Calculated properties

| formula | symmetry | system | functional | remark | result | lab value |
|---|---|---|---|---|---|---|
| Ag2Ga4Zr3 | No. 12 | - | r2SCAN meta-GGA | - | mean interband ε2 from 800 to 2500 nm 27 | - |
| Br8CsSr2Y | No. 10 | - | r²SCAN+SOC | - | r2SCAN gap with the coupling 4.00 eV | - |
| hexagonal MoTe2(0001)/trigonal Ge2As2Te5(0001) | - | - | r²SCAN+rVV10 | - | work of separation 0.28 J/m²; shortest distance across 3.80 Å; interface dipole -0.02 eV | - |
| CoRb2Te2 | No. 72 | - | HSE06 hybrid DFT | - | theoretical band gap 2.82 eV | - |
| bismuth tungstate | No. 41 | - | r2SCAN meta-GGA | - | highest mode slope 7.7 cm-1/GPa; highest mode Gruneisen parameter 0.54; least Gruneisen parameter of modes from 50 cm-1 -1.9; bulk modulus 69 GPa | - |
| Tl2LaPrS4 | P2/m | - | HSE06 hybrid DFT | 4f levels left out | theoretical band gap 2.33 eV | - |
| AsGaSeSi | No. 156 | T = 300 K | r²SCAN+rVV10 | - | cubic forces at classical thermal displacements percent of harmonic 16; four phonon percent of heat carrying phonons scattering 8; tunnelling percent of conductivity 0.00 | - |
| BaIBr | Pnma | at 300 K | r²SCAN+rVV10 | - | cubic forces at classical thermal displacements percent of harmonic 22; four phonon percent of heat carrying phonons scattering 12; tunnelling percent of conductivity 11 | - |
| CuF8Fr2 | No. 139 | - | r2SCAN meta-GGA | - | volume 18.2 Å³/atom | - |
| ZnS | P3m1 | -2.4% biaxial strain in the (11-20) plane | DFT (PBEsol) | - | volume 18.7 Å³/atom | unstrained ZnS (16-layer polytype, P63mc): volume 19.78 Å³/atom (diffraction) |
| CaFeO6Si2 | No. 15 | - | r²SCAN+U | - | bulk modulus 117 GPa | bulk modulus 120 GPa (hedenbergite) |
| Br2Ca6FN3 | No. 164 | - | r2SCAN meta-GGA | - | volume 18.6 Å³/atom | - |
| Mn5Si | No. 65 | - | DFT (PBEsol) | without LO-TO splitting | top optical phonon 389 cm-1 | - |
| anti-Th3P4-type Sb3Y4(110) surface | - | top layer half a plane of Sb, then Y | r²SCAN+rVV10 | - | mean surface energy 1.15 J/m²; mean tensile surface stress averaged over directions 0.6 N/m | - |
| Co2GaGe | No. 123 | - | r2SCAN meta-GGA | - | nearest neighbours (Co–Ge) 2.46 Å; nearest neighbours (Co–Ga) 2.52 Å | - |
| Bi2O10SeTe2 | No. 15 | - | r2SCAN meta-GGA | - | bulk modulus 36 GPa | - |